Calculated properties

crystal, symmetry, system, measured, functional, remark, result
Pd2Au2Al, I4/mmm, -, -, r²SCAN, -, energy above the convex hull 0.0 meV atom⁻¹; atomisation energy per atom 4.24 eV/atom; total density of states (TDOS) at EF 0.29 per eV per atom; unrenormalized Sommerfeld coefficient γ0 3.40 mJ/(mol K²); mass density 13.48 g cm⁻³; formation energy with SOC -0.506 eV/atom
TmIn(BO3)2, R-3, -, -, harmonic phonons in HSE06 (as a correction to r2SCAN's), -, "vibrational contribution to the entropy at T = 298 K at the HSE06 level 164 J/(mol K); HSE06 harmonic constant-volume heat capacity CV at 298 K 160 J/(mol K); upper edge divided by lower edge of the lowest-frequency gap in the HSE06 phonon spectrum (set to 1 without a gap) 1.1; highest Γ-point phonon frequency without LO-TO splitting (HSE06) 1260 cm^-1; minimum phonon frequency ω_min from the HSE06 hybrid functional (negative if imaginary, otherwise 0) 0 cm^-1; lowest zone-center optical phonon frequency (HSE06, imaginary shown as negative) 127 cm^-1"
Ba2NiAu, Amm2, -, -, r²SCAN, -, energy above the convex hull 113 meV atom⁻¹; atomisation energy per atom 3.35 eV/atom; total density of states (TDOS) at EF 0.68 per eV per atom; unrenormalized Sommerfeld coefficient γ0 6.40 mJ/(mol K²); mass density 6.96 g cm⁻³; formation energy with SOC -0.315 eV/atom
Sr3AgBiO6, R-3c, -, -, r²SCAN, -, phonon entropy at 50 K 35 J/(mol K); phonon entropy at 100 K 104 J/(mol K); phonon entropy at 200 K 223 J/(mol K); phonon entropy at 298 K 312 J/(mol K); phonon entropy at 600 K 490 J/(mol K); phonon entropy at 1000 K 626 J/(mol K)
CaNi2AlSi, I-4m2, -, -, PBEsol+DMFT, -, Sommerfeld coefficient γ 7.315 mJ/(mol K²)
Na15Sn4, I-43d, -, -, r²SCAN, -, energy above the convex hull 0.0 meV atom⁻¹; atomisation energy per atom 1.75 eV/atom; total density of states (TDOS) at EF 0.57 per eV per atom; unrenormalized Sommerfeld coefficient γ0 25.5 mJ/(mol K²); mass density 2.44 g cm⁻³; formation energy with SOC -0.216 eV/atom
YNi2Ga3, P6/mmm, -, -, r²SCAN, -, energy above the convex hull 8 meV atom⁻¹; atomisation energy per atom 4.26 eV/atom; total density of states (TDOS) at EF 0.38 per eV per atom; unrenormalized Sommerfeld coefficient γ0 5.34 mJ/(mol K²); mass density 7.44 g cm⁻³
LaGa4, Imma, -, -, r²SCAN, -, energy above the convex hull 82 meV atom⁻¹; atomisation energy per atom 3.53 eV/atom; total density of states (TDOS) at EF 0.42 per eV per atom; unrenormalized Sommerfeld coefficient γ0 4.90 mJ/(mol K²); mass density 6.73 g cm⁻³
TiNbWAl, P4mm, -, -, r²SCAN, -, energy above the convex hull 43 meV atom⁻¹; atomisation energy per atom 5.92 eV/atom; total density of states (TDOS) at EF 0.53 per eV per atom; unrenormalized Sommerfeld coefficient γ0 5.00 mJ/(mol K²); mass density 8.87 g cm⁻³; formation energy with SOC -0.238 eV/atom
Zr2Ni2Li, P4/mbm, -, -, PBEsol+DMFT, -, Sommerfeld coefficient γ 11.850 mJ/(mol K²)
ScInO3, P6_3cm, -, -, "a learned potential, harmonic, on a structure that the potential relaxed and DFT didn't", -, upper edge divided by lower edge of the lowest-frequency gap in the phonon spectrum computed with a machine-learning force field (1 without a gap) 1.05; EZP (ML potential) 65.5 meV atom⁻¹; vibrational contribution to the entropy at T = 298 K (ML potential) 95.0 J/(mol K)
Sr2CaF6, Immm, -, -, r²SCAN, -, phonon entropy at 50 K 12.6 J/(mol K); phonon entropy at 100 K 56.7 J/(mol K); phonon entropy at 200 K 156.6 J/(mol K); phonon entropy at 298 K 232.2 J/(mol K); phonon entropy at 600 K 380.7 J/(mol K); phonon entropy at 1000 K 493.2 J/(mol K)
ZnIn8, I4/mmm, -, -, r²SCAN, -, atomisation energy per atom 2.23 eV/atom; total density of states (TDOS) at EF 0.47 per eV per atom; unrenormalized Sommerfeld coefficient γ0 9.90 mJ/(mol K²); mass density 7.10 g cm⁻³
M-type YTaO4, -, -, "YTaO4 (M' monoclinic, P2/c): standard entropy = 115.6 J/(mol K) (powder, 298 K, cryogenic heat capacity measurements)", r²SCAN, -, phonon entropy at 50 K 6.6 J/(mol K); phonon entropy at 100 K 27.6 J/(mol K); phonon entropy at 200 K 75.0 J/(mol K); phonon entropy at 298 K 115.2 J/(mol K); phonon entropy at 600 K 204.6 J/(mol K); phonon entropy at 1000 K 277.2 J/(mol K)
Ca3PN, Pnma, -, -, r²SCAN, -, isochoric molar heat capacity at 50 K 22.5 J/(mol K); isochoric molar heat capacity at 100 K 60.5 J/(mol K); isochoric molar heat capacity at 200 K 98.0 J/(mol K); isochoric molar heat capacity at 298 K 111.0 J/(mol K); isochoric molar heat capacity at 600 K 121.0 J/(mol K); isochoric molar heat capacity at 1000 K 123.5 J/(mol K)
FeRuO4, I4_1md, -, -, r2SCAN+U, -, phonon entropy at 50 K 3.6 J/(mol K); phonon entropy at 100 K 19.2 J/(mol K); phonon entropy at 200 K 61.2 J/(mol K); phonon entropy at 298 K 100.8 J/(mol K); phonon entropy at 600 K 189.6 J/(mol K); phonon entropy at 1000 K 262.2 J/(mol K)
Ti4ZnSn, C2/m, -, -, r²SCAN, -, energy above the convex hull 62 meV atom⁻¹; atomisation energy per atom 4.17 eV/atom; total density of states (TDOS) at EF 0.49 per eV per atom; unrenormalized Sommerfeld coefficient γ0 6.96 mJ/(mol K²); mass density 6.04 g cm⁻³; formation energy with SOC -0.255 eV/atom
ordered Sn0.125Ge0.875, P-43m, -, -, r²SCAN, -, energy above the convex hull 35 meV atom⁻¹; atomisation energy per atom 3.77 eV/atom; total density of states (TDOS) at EF 0.006 per eV per atom; unrenormalized Sommerfeld coefficient γ0 0.013 mJ/(mol K²); mass density 5.35 g cm⁻³; formation energy with SOC 0.035 eV/atom
Mn3Pd12Pt, P4/mmm, -, -, r²SCAN, -, energy above the convex hull 21 meV atom⁻¹; atomisation energy per atom 4.31 eV/atom; total density of states (TDOS) at EF 0.87 per eV per atom; unrenormalized Sommerfeld coefficient γ0 32.6 mJ/(mol K²); mass density 11.4 g cm⁻³; formation energy with SOC -0.279 eV/atom
Ce2PuZrN4, P2/m, -, -, r²SCAN, -, energy above the convex hull 29 meV atom⁻¹; atomisation energy per atom 6.25 eV/atom; total density of states (TDOS) at EF 0.59 per eV per atom; unrenormalized Sommerfeld coefficient γ0 11.12 mJ/(mol K²); mass density 9.45 g cm⁻³; formation energy with SOC -1.754 eV/atom
BiGeTe3, P-31m, -, -, r2SCAN+rVV10, -, phonon entropy at 50 K 50.0 J/(mol K); phonon entropy at 100 K 109.5 J/(mol K); phonon entropy at 200 K 185.5 J/(mol K); phonon entropy at 298 K 233.5 J/(mol K); phonon entropy at 600 K 319.0 J/(mol K); phonon entropy at 1000 K 382.5 J/(mol K)
WNi3, P63/mmc, "(0001) surface, 4.2 Å film", -, PBEsol+DMFT, -, Sommerfeld coefficient γ 8.400 mJ/(mol K²)
VSiP, P4/nmm, on the lattice of TaSiP, -, PBEsol+DMFT, -, Sommerfeld coefficient γ 2.730 mJ/(mol K²)
Y7InSe5, Cmcm, -, -, r2SCAN+rVV10, -, energy above the convex hull 0.0 meV atom⁻¹; atomisation energy per atom 5.28 eV/atom; total density of states (TDOS) at EF 0.57 per eV per atom; unrenormalized Sommerfeld coefficient γ0 17.4 mJ/(mol K²); mass density 5.72 g cm⁻³
ZnBeSi2N4, I-4, -, -, r²SCAN, -, phonon entropy at 50 K 1.6 J/(mol K); phonon entropy at 100 K 11.2 J/(mol K); phonon entropy at 200 K 44.0 J/(mol K); phonon entropy at 298 K 80.8 J/(mol K); phonon entropy at 600 K 182.4 J/(mol K); phonon entropy at 1000 K 274.4 J/(mol K)
ScFe, Pm-3m, -, -, PBEsol+DMFT, -, Sommerfeld coefficient γ 22.20 mJ/(mol K²)
NbS2, C2/m, -, NbS2 (phase not stated): Sommerfeld coefficient = 10.71 mJ/(mol K²), PBEsol+DMFT, -, Sommerfeld coefficient γ 5.409 mJ/(mol K²)
KRuO3, R-3, -, -, PBEsol+DMFT, -, Sommerfeld coefficient γ 7.180 mJ/(mol K²)
LaNiGa3, I4mm, -0.75% uniaxial strain along [001], -, PBEsol+DMFT, -, Sommerfeld coefficient γ 5.615 mJ/(mol K²)
BeSnAsP, I2_12_12_1, -, -, r²SCAN, -, isochoric molar heat capacity at 50 K 19.6 J/(mol K); isochoric molar heat capacity at 100 K 43.6 J/(mol K); isochoric molar heat capacity at 200 K 72.0 J/(mol K); isochoric molar heat capacity at 298 K 84.4 J/(mol K); isochoric molar heat capacity at 600 K 95.2 J/(mol K); isochoric molar heat capacity at 1000 K 98.0 J/(mol K)
LaCoSi2, Cmcm, -, -, r²SCAN, -, energy above the convex hull 26 meV atom⁻¹; atomisation energy per atom 5.18 eV/atom; total density of states (TDOS) at EF 0.48 per eV per atom; unrenormalized Sommerfeld coefficient γ0 4.52 mJ/(mol K²); mass density 5.87 g cm⁻³
a-GeAsSe (atomic ratio Ge:As:Se = 5:23:72), -, -, -, r2SCAN+rVV10, a learned potential made the glass, vibrational entropy at 300 K 5.10 k_B per atom; zero-point energy 26.1 meV atom⁻¹